Calculated properties

According to DFT (PBEsol), BaSb2O6 in P-31m, no. 162 has a G_VRH of 41.58 GPa, a VRH Young's modulus of 108.6 GPa, an elastic tensor component C11 of 205.1 GPa, an elastic tensor component C12 of 99.26 GPa and an elastic tensor component C13 of 50.90 GPa.
At the HSE06 hybrid DFT level, KAlSiO4 in I-4, no. 82 shows a computed smallest direct band-gap energy E_g,dir of 6.44 eV.
According to r2SCAN with spin-orbit coupling, thallium platinum iodide (Tl2PtI6) in Fm-3m, no. 225 has a r²SCAN band gap including spin–orbit coupling of 0.37 eV.
According to r2SCAN meta-GGA, sodium gallium fluoride (NaGa2F7) in I4/mmm, no. 139 has a ρ of 4.57 g/cc and a cohesion energy of 4.08 eV atom⁻¹.
According to scattering in proportion to the density of states in r2SCAN with spin-orbit coupling, CaNd3ON3 in P4/mmm (temperature: 600, doping: 20) has a thermopower at 600 K for electron doping of 10²⁰ cm⁻³ in the DOS scattering model of -27 uV/K and a thermopower at p = 10²⁰ cm⁻³ and T = 600 K with a scattering rate proportional to the density of states of 87 uV/K.
At the r2SCAN+rVV10 level, PdTe4Se3 in R-3m, no. 166 shows a planar-surface α_s of 14 %, a plasmonic figure of merit −ε′/ε″ at 633 nm of 1.89, a reflectivity at 633 nm of 86 %, a visible light transmission (VLT) at 10 nm film thickness of 19 %, a reflectivity difference ΔR between polarisations at λ = 633 nm of 2 points and an avg. imaginary dielectric constant from band-to-band transitions (800–2500 nm) of 76.9.
At the r2SCAN meta-GGA level, strontium manganese oxide (Sr2Mn2O5) in Pbam, no. 55 shows a site magnetic moment (max.) of 3.07 μ_B, a magnetisation μ_0M of 0.00 T and an energy by which FM order is favored over the best competing order of -80 meV per magnetic atom. In the lab, Sr2Mn2O5 (Pbam) shows an ordered moment of 3.44 μB (for Mn, 20 K, neutron powder diffraction).
According to r2SCAN meta-GGA, beta-Sn (+2.4% biaxial strain in the (001) plane) has a basal-plane resistivity scaling figure of merit (ρ_0λ) of 8.248 10⁻¹⁶ Ω m², a ρλ along the c-axis of 9.776 10⁻¹⁶ Ω m² and a mean in-plane stress (negative in compression) of 1.622 GPa.
At the r2SCAN meta-GGA level, Ni2OsIr3 intermetallic in P4/mmm, no. 123 (no spin) shows a computed E_gap of 0.00 eV.
At the r2SCAN meta-GGA level, GdPtGeH in P-6m2, no. 187 shows a site magnetic moment (max.) of 6.96 μ_B, a magnetisation μ_0M of 0.00 T, a spin polarization ratio at the Fermi energy (absolute value) of 0.0 % and an energy by which FM order is favored over the best competing order of -4 meV per magnetic atom.
At the r2SCAN meta-GGA level, Tl2Ga2Sb2O7 in P-3m1, no. 164 shows a ρ of 6.15 g/cc, a decomposition energy ΔE_d (compound minus competing phases) of 19 meV atom⁻¹ and a cohesion energy of 4.20 eV atom⁻¹.
At the r2SCAN+rVV10 level, lanthanum thorium beryllium silicide (LaThBeSi3) in Imm2, no. 44 shows a cell volume per atom of 20.1 Å3/atom.
According to r2SCAN+D4, GeP in P3m1 has a total magnetic moment per atom of 0.00 μ_B/atom.
According to GFN1-xTB (tight binding), alpha-Ti in P6_3/mmc, no. 194 (-1.2% biaxial strain in the (0001) plane) has a wavenumber of the lowest-lying optical phonon at the Brillouin zone centre (negative if imaginary) of 150.2 cm⁻¹.
According to r2SCAN meta-GGA, rock-salt BaS in Fm-3m, no. 225 (+1% biaxial strain in the (001) plane, other dimensions held) (remark: doubtful) has a CBM effective mass of 0.45 m₀.
At the DFT (PBEsol) level, scandium indium nitride (ScInN2) in R-3m, no. 166 shows a wavenumber of the lowest-lying optical phonon at the Brillouin zone centre (negative if imaginary) of 133.2 cm⁻¹.
At the r2SCAN+rVV10, from the Fermi surface level, NbWO2F6 in Cm, no. 8 shows a mean plasma energy ħω_p of 2.66 eV.
At the r2SCAN+rVV10 level, magnesium mercury chloride (Mg4HgCl10) in R-3m, no. 166 shows an E_ST(h⁺) of 0.45 eV, a separation between the STH level and the top of the valence band of 1.24 eV and a hole polaron hopping barrier of 0.17 eV.
According to PBE+D3(BJ), a 2D sheet of Sb2Te3 in R-3m, no. 166 (1 layer) has a cleavage energy E_cl of 0.48 J m-2.
According to r2SCAN meta-GGA, manganese fluoride (MnF2) in Fd-3m, no. 227 has a computed E_gap of 2.65 eV. Experiment gives MnF2 (phase not stated) a band gap of 9.9 eV (polymorph uncertain).
At the r2SCAN meta-GGA level, SrAu2Si2 in P4/nmm shows a total magnetic moment per atom of 0.00 μ_B/atom.
At the HSE06 hybrid DFT level, BeO in P42/mnm shows a computed lowest direct bandgap of 9.142 eV. Experiment gives BeO (P63mc) a band gap of 10.5 eV (300 K, average over anisotropy).
According to r2SCAN+rVV10, Mn3Ge2Te5 in P-3m1, no. 164 has a cell volume per atom of 25.0 Å3/atom.
According to r2SCAN meta-GGA, lithium scandium tantalum oxide (Li5Sc2TaO8) in C2, no. 5 has a decomposition energy ΔE_d (compound minus competing phases) of 11 meV atom⁻¹.